germanium oxide [P2_1/c] by a learned potential, at 300 K with vibrations, on a structure that the potential relaxed and DFT didn't → volume at 300 K with vibrations by a learned potential 9.09 Å³ per atom; vs measured: GeO2 (P42/mnm): volume = 9.22 Å³/atom (diffraction)
Hf6RhGa2 [P-62m] by r2SCAN meta-GGA → colour CIELAB (L*) 76, colour CIELAB (a*) -1, colour CIELAB (b*) 0.00, colour CIELAB (C*) 1